Calculated properties

Formula  Space group  System  experimental value  Theory  Remark  Result
tetragonal ordered Cd0.4Zn0.6Te  I-4m2, #119  sheared by +3.6% between the [100] and [001] axes  Cd0.4Zn0.6Te (alloy, zinc blende, F-43m): optical gap 1.7 eV (film, direct; thermally evaporated, annealed at 400 C in Ar, UV-VIS-NIR spectroscopy)  AM05  -  calculated energy band gap 0.90 eV
Ge4S9  Pca21  -  -  the study of doping limits (r2SCAN+rVV10, against HSE06's band edges)  -  p-type dopability limit above the valence band edge 0.16 eV
CuNb2O6  Pbcn  (100) surface, ending in half a plane of Cu over O, from the bulk band edges  -  r²SCAN  -  surface ionization potential (IP) 6.86 eV
trigonal KNaUBr6  P-31c, #163  -  -  r2SCAN+U  -  mh (∥ ab) 16 m_0
NaFeF3  Pnma  -  -  r2SCAN+U  -  effective mass of electrons along the crystallographic b axis 0.54 m_0; effective mass of electrons along the crystallographic c axis 0.55 m_0; electron mass parallel to the a-axis 0.58 m_0
Y4GaTeSe2  P2/m  -  -  r2SCAN+rVV10  -  optical reflectivity R at 450 nm 28 %; optical reflectivity R at 550 nm 33 %; optical reflectivity R at 633 nm 38 %; optical reflectivity R at 650 nm 38 %
monoclinic PtCr2O8  C2/m, #12  conduction electrons  -  r2SCAN+SOC  The undoped crystal's own electrons and holes change the coefficient by 10 μV/K or more up to 10¹⁹ per cm³ at 900 K, and the second set's often at heavier doping and lower temperature too. Those values hang on the gap, and on giving electrons and holes the same relaxation time. r2SCAN usually makes a gap too narrow. HSE06 gives these bands a gap of 2.12 eV  absolute Seebeck coefficient S(T = 300 K) at doping level N = 1e+18 cm⁻³ -602 uV/K; absolute Seebeck coefficient S(T = 300 K) at doping level N = 1e+19 cm⁻³ -405 uV/K; absolute Seebeck coefficient S(T = 300 K) at doping level N = 1e+20 cm⁻³ -216 uV/K; absolute Seebeck coefficient S(T = 300 K) at doping level N = 1e+21 cm⁻³ -78 uV/K
monoclinic ordered K0.5Li0.5NdMo2O8  C2/c, #15  -  volume 13.83 Å³/atom (diffraction)  r²SCAN  -  mean atomic volume 13.9 A^3/atom
triclinic C13H19Cl2NO  P-1, #2  -  -  r2SCAN+rVV10  -  electron effective mass 12.00 m_0
tetragonal YMg30VO32  P4/mmm, #123  -  -  r2SCAN+U  -  Y 4d orbital occupancy per atom 1.4; occupied Y 4d band center relative to the Fermi level -9.44 eV; V 3d orbital occupancy per atom 3.6; occupied V 3d band center relative to the Fermi level -4.52 eV; O 2p orbital occupancy per atom 5.5; occupied O 2p band center relative to the Fermi level -8.26 eV
orthorhombic Sc3IrC4  Immm, #71  -  -  r2SCAN+SOC  The undoped crystal's own electrons and holes change the coefficient by 10 μV/K or more up to 10²¹ per cm³ at 300 K, up to 10²¹ at 600 K and up to 10²¹ at 900 K, and the second set's often at heavier doping and lower temperature too. Those values hang on the overlap, and on giving electrons and holes the same relaxation time. r2SCAN can close a real gap  σc/τ (undoped, 300 K) 51 ×10¹⁸ per Ω m s; σc/τ (undoped, 600 K) 52 ×10¹⁸ per Ω m s; σc/τ (undoped, 900 K) 53 ×10¹⁸ per Ω m s
monoclinic GdLu3S6  P2_1/m, #11  -  -  r²SCAN  -  mean Bader charge on gadolinium atoms 1.95 e; mean Bader charge on lutetium atoms 2.00 e; mean Bader charge on sulfur atoms -1.32 e
Cd4TeSe3  R3m  Ho on Cd's site, site 3a at 0 0 0.49, in the growth that favours it most  -  r2SCAN+rVV10 with HSE06 band edges  -  midgap formation energy 0.63 eV
monoclinic KLi2Pu2O7  C2/m, #12  -  -  HSE06  -  calculated energy band gap 1.92 eV
monoclinic Li8Cu  C2/m, #12  -  -  MS-B86bl  -  density of states within about 0.2 eV of the Fermi energy 0.415 states/eV per atom
rhombohedral NaLuS2 (sodium lutetium sulfide)  R-3m, #166  biaxially strained by -3% in the (0001) plane  -  OFR2  -  strain-induced change in total energy 17.68 meV per atom; mean in-plane stress σ∥ (positive = tensile) -4.373 GPa
monoclinic Ta2O5 (tantala)  Cm, #8  v_O, 2a position with (x, y, z) = (0.32, 0, 0.16)  -  HSE06  further charges may be stable  transition level ε(0/2+) measured from the VBM 3.88 eV; transition level ε(0/2+) measured down from the CBM 0.76 eV
CuTe(001) (Pmmn)/La2O3(0001) (P-3m1) contact  -  -  -  r2SCAN+rVV10 with HSE06 band edges  this method failed a lab check: a barrier's change between two metals on one substrate  electron barrier height 3.83 eV; hole barrier height 1.44 eV
monoclinic MoNSeO7  P2_1, #4  -  -  r2SCAN+rVV10  -  calculated minimum direct band gap 1.87 eV
4H-silicon carbide  -  S_C–N_i center  -  HSE06  -  total spin moment for q = +1 0 Bohr magnetons; total spin moment for q = -1 0 Bohr magnetons
triclinic C22H32CdN12O10  P-1, #2  -  -  r2SCAN+rVV10  -  mh* at 12° from [111] 7.6 m_0; mh* at 4° from [01−1] 12 m_0; mh at 19° to [100] 31 m_0
orthorhombic NaCePd2In4  Amm2, #38  -  -  r²SCAN  -  mean Bader charge on sodium atoms 0.80 e; mean Bader charge on cerium atoms 1.41 e; mean Bader charge on palladium atoms -1.04 e; mean Bader charge on indium atoms -0.03 e
orthorhombic SrRu2Ge3  Cmcm, #63  -  -  r²SCAN  -  width of the hyperbolic region 0.00 eV; average interband contribution to Im(ε) in the 800–2500 nm range 36
amorphous O0.5714In0.1429Ga0.1429Zn0.1429  -  N_O  -  HSE06  this method missed its lab check; a learned potential made the glass; only 3 of 6 sites gave a value  σ[ε_vert(0→+1) − E_VBM] over sites 0.11 eV